First-principles data

La2 Ni2 Sn1 [Immm, #71], lattice parameters set to La2Pd2Sn values by PBEsol+DMFT -> electronic specific heat coefficient C_el/T 7.645 mJ/(mol K²)
Si4 Ta3 Ti1 [Cmc21, #36] by PBEsol+DMFT -> electronic specific heat coefficient C_el/T 11.328 mJ/(mol K²)
amorphous Co67Hf20Nb13 by r2SCAN (remark: a learned potential made the glass) -> vibrational entropy (300 K) 4.05 k_B per atom, zero-point energy 31.1 meV/atom
Ti3C2Sb [P63/mmc] by r2SCAN -> energy above the hull (EAH) 0.0 meV/atom, energy of cohesion 6.16 eV atom⁻¹, DOS at E_F 0.40 per eV per atom, Sommerfeld parameter γ from the bare DOS at E_F 5.64 mJ/(mol K²), theoretical density 6.04 g/cc, energy of formation including the spin-orbit interaction -0.852 eV atom⁻¹
perovskite LaNiO3 [R-3c, #167] by PBEsol+DMFT -> electronic specific heat coefficient C_el/T 10.565 mJ/(mol K²); vs measured: Sommerfeld coefficient 11.7 mJ/(mol K²) (on a single crystal)
Co1 Hf1 Rh1 Ti1 [F-43m, #216] by r2SCAN -> energy above the hull (EAH) 97 meV/atom, energy of cohesion 5.88 eV atom⁻¹, DOS at E_F 0.64 per eV per atom, Sommerfeld parameter γ from the bare DOS at E_F 6.04 mJ/(mol K²), theoretical density 10.41 g/cc, energy of formation including the spin-orbit interaction -0.585 eV atom⁻¹
TiZn2 [P-3m1], on the lattice of ScZn2 by PBEsol+DMFT -> electronic specific heat coefficient C_el/T 7.719 mJ/(mol K²)
NbFeRuAl [F-43m] by r2SCAN -> vibrational entropy at 50 K 2.8 J/(mol K), vibrational entropy at 100 K 19.6 J/(mol K), vibrational entropy at 200 K 62.4 J/(mol K), vibrational entropy at 298 K 95.6 J/(mol K), vibrational entropy at 600 K 161.2 J/(mol K), vibrational entropy at 1000 K 211.2 J/(mol K)
Nb1 S1 [P-6m2, #187] by r2SCAN -> S at 298.15 K 48.58 J/(mol K)
a-Al16.4La15.5Mg10.1O58 by r2SCAN+rVV10 (remark: a learned potential made the glass) -> vibrational entropy (300 K) 2.33 k_B per atom, zero-point energy 70.8 meV/atom
Co1 Fe1 Pt6 [P4/mmm, #123] by r2SCAN -> energy above the hull (EAH) 2 meV/atom, energy of cohesion 5.65 eV atom⁻¹, DOS at E_F 0.82 per eV per atom, Sommerfeld parameter γ from the bare DOS at E_F 15.52 mJ/(mol K²), theoretical density 18.33 g/cc, energy of formation including the spin-orbit interaction -0.198 eV atom⁻¹
(CH7N4)2(C3H2N8) [P21, #4] by a learned potential, harmonic, on a structure that the potential relaxed and DFT didn't -> edge ratio ν_high/ν_low of the lowest-lying vibrational band gap predicted by an ML potential (1 for a gapless spectrum) 1.06, zero-point energy from a machine-learned potential 219.8 meV/atom, S_vib (298 K, MLIP) 392 J/(mol K)
Nb1 Ta14 V1 [Cmmm, #65] by r2SCAN -> energy above the hull (EAH) 29 meV/atom, energy of cohesion 7.65 eV atom⁻¹, DOS at E_F 1.16 per eV per atom, Sommerfeld parameter γ from the bare DOS at E_F 43.8 mJ/(mol K²), theoretical density 15.59 g/cc, energy of formation including the spin-orbit interaction 0.006 eV atom⁻¹
Pt1 Si1 Th1 [I41md, #109] by r2SCAN -> energy above the hull (EAH) 0.0 meV/atom, energy of cohesion 6.69 eV atom⁻¹, DOS at E_F 0.71 per eV per atom, Sommerfeld parameter γ from the bare DOS at E_F 5.01 mJ/(mol K²), theoretical density 11.8 g/cc, energy of formation including the spin-orbit interaction -1.277 eV atom⁻¹
1T-NbS2 by PBEsol+DMFT -> electronic specific heat coefficient C_el/T 5.307 mJ/(mol K²); vs measured: NbS2 (phase not stated): Sommerfeld coefficient 10.71 mJ/(mol K²)
Sc2NBr2 [P-3m1] by r2SCAN+rVV10 -> energy above the hull (EAH) 6 meV/atom, energy of cohesion 5.20 eV atom⁻¹, DOS at E_F 0.33 per eV per atom, Sommerfeld parameter γ from the bare DOS at E_F 3.85 mJ/(mol K²), theoretical density 4.64 g/cc
A15 Mo3Si by PET-OMAD-S (machine-learned potential) -> frequency of the lowest Γ-point optical mode (negative values denote imaginary frequencies) 148.6 cm^-1, α_V/3 (300 K) 5.587 ppm/K, Grüneisen parameter at 300 K 1.609, heat capacity at constant pressure (300 K) 89.92 J/(mol K), S at 298.15 K 97.96 J/(mol K); vs measured: linear thermal expansion coefficient 7.11 10⁻⁶/K (cubic), heat capacity 22.23 cal/(mol K) (298 K), standard entropy 25.4 cal/(mol K) (298 K)
Ba2Pt3AuGe4 [P-4m2] by r2SCAN -> energy above the hull (EAH) 42 meV/atom, energy of cohesion 4.74 eV atom⁻¹, DOS at E_F 0.49 per eV per atom, Sommerfeld parameter γ from the bare DOS at E_F 11.5 mJ/(mol K²), theoretical density 10.52 g/cc, energy of formation including the spin-orbit interaction -0.721 eV atom⁻¹
Y2Sc5 [C2/m] by r2SCAN -> energy above the hull (EAH) 94 meV/atom, energy of cohesion 3.96 eV atom⁻¹, DOS at E_F 1.04 per eV per atom, Sommerfeld parameter γ from the bare DOS at E_F 17.15 mJ/(mol K²), theoretical density 3.45 g/cc
Ca1 Co1 Ge2 Pt1 [I-4m2, #119] by r2SCAN -> energy above the hull (EAH) 7 meV/atom, energy of cohesion 4.67 eV atom⁻¹, DOS at E_F 0.34 per eV per atom, Sommerfeld parameter γ from the bare DOS at E_F 4.05 mJ/(mol K²), theoretical density 8.26 g/cc, energy of formation including the spin-orbit interaction -0.614 eV atom⁻¹
TiNbO4 [Cmmm] by PBEsol+DMFT -> electronic specific heat coefficient C_el/T 9.138 mJ/(mol K²)
O3 Se1 Sr1 [P21/c, #14] by r2SCAN+rVV10 -> C_V at 50 K 26.0 J/(mol K), C_V at 100 K 53.5 J/(mol K), C_V at 200 K 83.0 J/(mol K), C_V at 298 K 98.5 J/(mol K), C_V at 600 K 116.0 J/(mol K), C_V at 1000 K 121.5 J/(mol K)
Cu1 Mg14 Y1 [Amm2, #38] by r2SCAN -> energy above the hull (EAH) 63 meV/atom, energy of cohesion 1.98 eV atom⁻¹, DOS at E_F 0.42 per eV per atom, Sommerfeld parameter γ from the bare DOS at E_F 15.7 mJ/(mol K²), theoretical density 2.28 g/cc
Cu1 La2 Np1 S5 [Cmc21, #36] by r2SCAN -> energy above the hull (EAH) 36 meV/atom, energy of cohesion 5.47 eV atom⁻¹, DOS at E_F 0.09 per eV per atom, Sommerfeld parameter γ from the bare DOS at E_F 1.98 mJ/(mol K²), theoretical density 6.04 g/cc, energy of formation including the spin-orbit interaction -2.023 eV atom⁻¹